{"formula": "Y4Al2O9", "sg": "P21/c", "xc": "r2SCAN0", "volume [Å³/atom]": 13.4, "experiment": "volume = 13.60 Å³/atom (293 K, diffraction)"}
{"formula": "N₂O₈SrTi", "sg": "C2/c", "case": "-3.6% biaxial strain in the (100) plane", "xc": "CHGNet 0.3.0+D3(BJ) (machine-learned potential)", "volume [Å³/atom]": 11.0}
{"formula": "Cd₃Na₂S₆", "sg": "P1", "xc": "r2SCAN+rVV10", "volume [Å³/atom]": 23.1}
{"formula": "CsCl-type AgLa", "sg": "Pm3̄m", "xc": "HSE06", "volume [Å³/atom]": 28.3, "experiment": "volume = 26.58 Å³/atom (diffraction)"}
{"formula": "PbSe2", "sg": "I4/mcm", "case": "at 1.5 GPa", "xc": "HSE06", "volume [Å³/atom]": 26.3}
{"formula": "TaNiGa", "sg": "I4mm", "xc": "MACE-MPA-0 (machine-learned potential)", "volume [Å³/atom]": 14.2}
{"formula": "Co₂IrSi₅Ti", "sg": "P3m1", "xc": "r2SCAN", "volume [Å³/atom]": 14.0}
{"formula": "AcHgIO₆", "sg": "P312", "case": "+3% biaxial strain in the (10-10) plane", "xc": "r2SCAN+rVV10", "volume [Å³/atom]": 15.9}
{"formula": "Pt3In", "sg": "Cmmm", "xc": "rev-vdW-DF2", "volume [Å³/atom]": 16.4, "experiment": "Pt3In (Pm-3m): volume = 15.86 Å³/atom (diffraction)"}
{"formula": "Nb₃Ru₅Ti₂", "sg": "P4/mmm", "case": "at 5 GPa", "xc": "PET-MAD-S 1.6 (machine-learned potential)", "volume [Å³/atom]": 15.0}
{"formula": "AgAuCdS₄Si", "sg": "I4̄", "xc": "HSE06", "volume [Å³/atom]": 22.2}
{"formula": "HfTi3Ge2", "sg": "I4mm", "xc": "optB88-vdW", "volume [Å³/atom]": 17.2}
{"formula": "Pd₄S₀.₂₅Se₀.₇₅", "sg": "P4̄2₁c", "case": "random substitutional alloy", "xc": "r2SCAN", "volume [Å³/atom]": 15.6}
{"formula": "ClF₆Li", "sg": "R3̄", "xc": "PET-MAD-S 1.6 (machine-learned potential)", "remark": "doubtful: it relaxed to a cell whose proportions differ from the given one's by over 8%", "volume [Å³/atom]": 13.3}
{"formula": "MgSnSb", "sg": "P21/m", "xc": "r2SCAN+rVV10", "volume [Å³/atom]": 27.2}
{"formula": "CoVO4", "sg": "Cmmm", "case": "-1% biaxial strain in the (100) plane", "xc": "PBEsol", "volume [Å³/atom]": 8.8}
{"formula": "BaO₃Ta", "sg": "Pm3̄m", "xc": "PBEsol", "volume [Å³/atom]": 13.5}
{"formula": "Hf2TiRh9", "sg": "P4/mmm", "xc": "r2SCAN", "volume [Å³/atom]": 14.7}
{"formula": "Cd₂SeTe", "sg": "I4̄2d", "xc": "r2SCAN+rVV10", "volume [Å³/atom]": 31.4}
{"formula": "Pd₃Se₂Sn₂", "sg": "R3̄m", "xc": "r2SCAN", "volume [Å³/atom]": 20.4}
{"formula": "HfO₇Si₂V", "sg": "C2", "xc": "r2SCAN+U", "volume [Å³/atom]": 11.7}
{"formula": "As₄Ni₃PdTi₂Zr", "sg": "Pm", "xc": "r2SCAN", "volume [Å³/atom]": 15.5}
{"formula": "F₂Ge₂O", "sg": "C2/m", "xc": "r2SCAN+rVV10", "volume [Å³/atom]": 15.8}
{"formula": "KNbS3", "sg": "Amm2", "xc": "PBEsol", "volume [Å³/atom]": 22.9}